Calculations on Co₃InN in Pm3̄m with DFT-r2SCAN yield a vibrational entropy S_vib at T = 50 K of 6.5 J/(mol K), a vibrational entropy S_vib at T = 100 K of 33.5 J/(mol K), a vibrational entropy S_vib at T = 200 K of 87.0 J/(mol K), a vibrational entropy S_vib at T = 298 K of 127.5 J/(mol K), a vibrational entropy S_vib at T = 600 K of 207.5 J/(mol K) and a vibrational entropy S_vib at T = 1000 K of 269.5 J/(mol K).
With r²SCAN+U, quasi-harmonic to first order, at constant pressure, with the electrons' part, if any, we obtain for Ca₂F₆Mn in P3̄m1 a heat capacity at constant pressure at 300 K (r2SCAN+U) of 207.0 J/(mol K).
Calculations on Al₄B₂Mo₃ in P2/c with PET-OMat, harmonic, at constant volume, on a structure that the potential relaxed and DFT didn't yield a harmonic heat capacity at 298 K by a learned potential of 182.7 J/(mol K).
Calculations on Be₂Ca₂CuP₃ in P6₃/mmc with DFT-r2SCAN yield a hull distance of 25 meV per atom, a cohesive energy of 4.11 eV/atom, a D(EF) of 0.05 per eV per atom, an unenhanced Sommerfeld coefficient γ of 0.88 mJ/(mol K²) and a density of 3.10 g cm⁻³.
Calculations on Co₂In₃Ni₂ in R3m with PBEsol+DMFT yield a γ of 82.25 mJ/(mol K²).
With r²SCAN, quasi-harmonic to first order, at constant pressure, with the electrons' part, if any, we obtain for B₅ThY in P2₁/c a r2SCAN-calculated heat capacity Cp at 300 K of 116.9 J/(mol K).
Calculations on VSe2 in Pnma with PBEsol+DMFT yield a γ of 17.436 mJ/(mol K²).
With r²SCAN, quasi-harmonic to first order, at constant pressure, with the electrons' part, if any, we obtain for PrAlO₃ (praseodymium aluminate) in R3̄c a r2SCAN-calculated heat capacity Cp at 300 K of 93.5 J/(mol K).
With DFT-r2SCAN, we obtain for DyCo(CN)6 in P63/mmc a molar heat capacity at constant volume at 50 K of 53 J/(mol K), a molar heat capacity at constant volume at 100 K of 113 J/(mol K), a molar heat capacity at constant volume at 200 K of 195 J/(mol K), a molar heat capacity at constant volume at 298 K of 239 J/(mol K), a molar heat capacity at constant volume at 600 K of 288 J/(mol K) and a molar heat capacity at constant volume at 1000 K of 315 J/(mol K).
Calculations on Hf2Nb2B3 in C2/m with PBEsol+DMFT yield a γ of 6.811 mJ/(mol K²).
Calculations on Ba2ZnNbO6 in Fm-3m with DFT-r2SCAN yield a hull distance of 84 meV per atom, a cohesive energy of 5.56 eV/atom, a D(EF) of 0.48 per eV per atom, an unenhanced Sommerfeld coefficient γ of 11.3 mJ/(mol K²) and a density of 6.47 g cm⁻³.
With DFT-r2SCAN, we obtain for PtGa in Pnma a hull distance of 0.0 meV per atom, a cohesive energy of 4.97 eV/atom, a D(EF) of 0.25 per eV per atom, an unenhanced Sommerfeld coefficient γ of 1.18 mJ/(mol K²), a density of 13.17 g cm⁻³ and a SOC-corrected formation energy of -0.675 eV/atom. In the lab, PtGa (P213) shows a formation enthalpy of -114.6 kJ/mol (298 K, direct synthesis calorimetry).